DFT results

Task: estimate the PET-OMAD-S (machine-learned potential) result for B$_2$NP (P3m1, No. 156).
Answer: ΔH$_f$ -0.4 eV per atom

Q: What does r²SCAN+rVV10 give for Cs$_2$LiCoBr$_6$ (P$\bar{3}$m1, No. 164)?
A: The ω$_{max}$(Γ) without LO-TO splitting is 327 1/cm, the wavenumber of the most intense infrared absorption band is 327 1/cm, the IR intensity ratio I$_{max}$/ΣI is 29 %, the maximum IR mode intensity is 280 km/mol per formula unit and the ΣI_IR/V (all modes) is 3.26 km/mol per Å³.

Q: What does DFT-PBEsol give for ordered AlSb$_{0.5}$P$_{0.5}$ (P$\bar{4}$m2, No. 115)?
A: The aggregate shear-wave velocity V$_S$ is 3.205 km/s and the Debye temperature from elastic constants is 366.0 K.

Task: estimate the DFT-r2SCAN result for Y$_5$In$_2$As (Amm2, No. 38).
Answer: theoretical density 5.62 g/cm^3, energy relative to competing phases 48 meV per atom, crystal binding energy relative to isolated atoms 4.31 eV per atom and N(E$_F$) 0.56 per eV per atom

Task: estimate the DFT-PBE result for L10 AuCu (at 6 GPa).
Answer: electronic DOS in a window of about ±0.2 eV centered on the Fermi energy 0.307 states/eV per atom and avg. Fermi velocity v$_F$ 10.97 10⁵ m/s

Task: estimate the r²SCAN, from the optical spectrum result for Pt$_5$Zn$_3$ (Cmmm, No. 65).
Answer: intraband plasma frequency 5.15 eV

Q: What does r²SCAN+rVV10 give for ordered Cs$_{0.5}$Rb$_{0.5}$CuO (Amm2, No. 38)?
A: The theoretical density is 4.33 g/cm^3 and the crystal binding energy relative to isolated atoms is 3.66 eV per atom.

Q: What does r²SCAN+rVV10 give for trilithium niobate (Li$_3$NbO$_4$) (P6$_3$mc, No. 186)?
A: The net magnetic moment μ is 0.0 μB per atom.

Q: What does PBE+D3(BJ) give for an ultrathin sheet of TiSnS$_4$ (Cm, No. 8) (1L)?
A: The E$_{vac}$ − E$_{VBM}$ is 6.3 eV.

Task: estimate the DFT-PBEsol result for B2PSb (R3m) (-3% uniaxial strain along [0001]).
Answer: theoretical band gap 0.4 eV

Task: estimate the DFT-PBE result for B3 zinc monoxide (-2.4% uniaxial deformation along [110]).
Answer: electron effective mass m* 0.12 m0
In experiments on unstrained ZnO (phase not stated), the electron mass is 0.24 m_e (single crystal, bare mass, above LO phonon frequency, Faraday effect).

Q: What does r²SCAN+rVV10 give for lanthanum monogermanide (LaGe) (Pnma, No. 62)?
A: The theoretical density is 6.59 g/cm^3 and the N(E$_F$) is 0.73 per eV per atom.

Q: What does PET-OMat-S (machine-learned potential) give for nickeline (nickel monoarsenide) (P6$_3$/mmc, No. 194) ((0001) in-plane biaxial strain of -2%)?
A: The elastic strain energy is 8.381 meV per atom and the average in-plane normal stress (+ tensile, − compressive) is -4.813 GPa.

Task: estimate the PBE+D3(BJ) result for an ultrathin sheet of ordered ZrNCl$_{0.5}$Br$_{0.5}$ (R3m, No. 160) (1L).
Answer: cleaving energy 0.3 J/m2

Q: What does effective-mass theory with HSE06 parameters and dopant level give for InP:Cd (N_Cd = 1×10¹⁵ cm⁻³, ε = +0.53%) (remark: the next with an even envelope)?
A: The energy separation to the next level is 25.7 meV.

Q: What does DFT-PBEsol give for AuCu3-type YIn3 (Pm-3m)?
A: The unit-cell parameter a is 4.565 Å, the theoretical density is 7.562 g/cm^3, the average nearest-neighbor distance ⟨d$_{NN}$⟩ is 3.228 Å, the d$_{min}$(In–first shell) is 3.228 Å and the longest In bond length in the first coordination shell is 3.228 Å.
Measurements on it find a = 4.592 Å (experimental value quoted from Havinga et al. 1970).

Q: What does DD-r²SCANH with spin-orbit coupling give for Li$_3$La$_3$W$_2$O$_{12}$ (P1, No. 1)?
A: The theoretical band gap is 5.5 eV.

Q: What does DFT-PBEsol give for TaW$_3$ (P4/mmm, No. 123)?
A: The room-temperature resistivity is 4 micro-ohm cm.

Q: What does DFT-HSE06 give for Fr$_4$SnPo$_2$Se (Cm, No. 8)?
A: The theoretical direct band gap is 2.25 eV.

Q: What does optB88-vdW give for an ultrathin sheet of NbWS$_2$Se$_2$ (Cm, No. 8) (2-layer stack)?
A: The cleaving energy is 0.5 J/m2.

Q: What does DFT-r2SCAN give for sinoite (disilicon dinitride oxide) (at 12 GPa)?
A: The electron effective mass m* is 0.45 m0.

Q: What does MACE-MPA-0+D3(BJ) (machine-learned potential) give for a sheet of LiOH (P4/nmm) (3 layers)?
A: The cleaving energy is 0.3 J/m2.

Q: What does AM05 give for LuScP2O8 (I-4m2)?
A: The ΔH$_f$ is -3.1 eV per atom.

Task: estimate the DFT-PBE result for Ge$_2$O (P$\bar{3}$m1, No. 164).
Answer: mean atomic volume 15 Å3/atom

Task: estimate the r²SCAN+rVV10 result for Sc2ClF5 (P2/m).
Answer: ΔH$_f$ -4.0 eV per atom

Task: estimate the DFT-r2SCAN result for Lu₂PbCaO₅ (Cmcm, No. 63).
Answer: theoretical density 8.67 g/cm^3, energy relative to competing phases 90 meV per atom and crystal binding energy relative to isolated atoms 6.13 eV per atom

Task: estimate the DFT-PBEsol result for ordered Sc$_{0.5}$Al$_{0.5}$N (P$\bar{4}$m2, No. 115) ((001) in-plane biaxial strain of -1%).
Answer: unit-cell parameter a 3.220 Å, c-axis lattice parameter 4.701 Å, theoretical density 3.405 g/cm^3, average nearest-neighbor distance ⟨d$_{NN}$⟩ 1.961 Å, d$_{min}$(Al–first shell) 1.927 Å and longest Al bond length in the first coordination shell 1.927 Å

Task: estimate the DFT-PBEsol result for KThAu$_2$Ge$_2$ (P$\bar{3}$m1, No. 164).
Answer: theoretical density 9.01 g/cm^3 and N(E$_F$) 0.84 per eV per atom

Task: estimate the PBE0@PBE result for cubic sodium monosulfide ((110) in-plane biaxial strain of -1.5%).
Answer: theoretical direct gap E$_g$,dir 4.250 eV

Q: What does DFT-PBEsol give for Sr3NbHf2O9 (P4/mmm)?
A: The mean atomic volume is 14 Å3/atom.

Task: estimate the MS2 result for hexagonal Li3P (P63/mmc).
Answer: wavenumber of the lowest-lying optical phonon at the Brillouin zone centre (negative if imaginary) 129.7 1/cm

Q: What does DFT-HSE06 give for antiperovskite Na$_3$OCl?
A: The theoretical band gap is 3.5 eV.